When Ga2Ir [#62] is calculated with r²SCAN, the avg. Bader charge (Ir) is -1.17 e and the avg. Bader charge (Ga) is 0.58 e.
We ran r²SCAN on AlB2Co2 [#127] and found that its density of states at the Fermi level is 0.33 per eV per atom.
We ran r²SCAN on GeMgO5Si [#15] and found that its calculated E_gap is 4.4 eV.
We ran HSE on galena (PbS) [#225] and found that its calculated direct gap Eg^dir is 0.83 eV and its calculated Eg (with SOC) is 0.33 eV. As measured, it has a smallest direct gap of 0.41 eV (rocksalt, 300 K) and a band gap of 0.41 eV (powder, diffuse reflectance).
When La3Pd8Zn3 [C2/m] is calculated with r²SCAN, the resistivity–mean free path product along the worst axis is 23.1 ×10⁻¹⁶ Ω m².
We ran HSE on AlPSeZn [#31] and found that its calculated direct gap Eg^dir is 3.12 eV and its calculated Eg (with SOC) is 3.03 eV.
We ran HSE06 with r²SCAN's spin-orbit shift on a BiOI/PtSe2 heterobilayer and found that its calculated band gap of PtSe2 is 1.741 eV and its calculated band gap of BiOI is 2.015 eV.
We ran r²SCAN on Ba3Ir2Mg2O12Sr [#224] and found that its calculated E_gap is 0.4 eV.